Computed values

K<sub>2</sub>PaTe<sub>4</sub>Tl [No. 10] / r2SCAN+rVV10 / calculated smallest direct gap including spin–orbit coupling (SOC): 0.57 eV
Br<sub>2</sub>Hg<sub>3</sub>Te<sub>2</sub> [No. 199] / r2SCAN+rVV10 / calculated smallest direct gap including spin–orbit coupling (SOC): 1.92 eV; vs experiment: band gap = 2.5 eV